Values from experiment

| composition | volume of the unit cell [Å³], experimental |
|---|---|
| NaTaO3 (Pm-3m, Z = 1, diffraction) | 60.74 |
| CaTiO3 (cubic perovskite, Pm-3m, Z = 1, high-temperature phase, above 1634 K) | 59.17 |
| IrPb (P63/mmc, Z = 2, diffraction) | 76.86 |
| V3Ge (Pm-3n, Z = 2, polycrystal, X-ray powder diffraction) | 109.6 |
| IrO2 (P42/mnm, 6 atoms per cell, powder, X-ray diffraction peak positions) | 63.81 |
| PbS (galena, Fm-3m, 8 atoms per cell) | 209 |
| Sc2Si2O7 (Fd-3m, Z = 8, powder, X-ray diffraction) | 801 |
| Tb2Ti2O7 (cubic pyrochlore, Fd-3m, 88 atoms per cell, single crystal, 289 K, neutron Larmor diffraction) | 1046 |
| Na5H7Se4O18 (P-1, Z = 1, diffraction) | 406 |
| Li2InAu (F-43m, 16 atoms per cell, diffraction) | 270.3 |
| HC2F (C2/c, 48 atoms per cell, 233 K, diffraction) | 559.1 |
| Na3TeF (Pm-3m, 5 atoms per cell, powder, X-ray diffraction) | 104 |
| CrSb (NiAs type (B8), P63/mmc, 4 atoms per cell) | 80.56 |
| Sr3GaN3 (P63/m, 14 atoms per cell, 235 K, diffraction) | 269.5 |
| AgH4C3N3 (Pna21, 44 atoms per cell, 293 K, diffraction) | 464.6 |
| Rb2PtCl6 (Fm-3m, Z = 4, diffraction) | 965.6 |
| Ni21U2B6 (Cr23C6 type (tau), Fm-3m, Z = 4) | 1207 |
| Ce2InGe2 (P4/mbm, Z = 2, diffraction) | 250.6 |
| AsI3 (D0_5, trigonal, R-3, hexagonal axes, Z = 6) | 965.4 |
| TbB4 (P4/mbm, 20 atoms per cell) | 204.9 |
| Ba2CoSe2Cl2O6 (Pnnm, 26 atoms per cell, 293 K, diffraction) | 460.7 |
| LiI (Fm-3m, Z = 4, diffraction) | 216 |
| HoClO (P4/nmm, Z = 2, powder X-ray diffraction) | 99.53 |
| C10H8MnN8O2 (P-1, 29 atoms per cell, 293 K, diffraction) | 332.7 |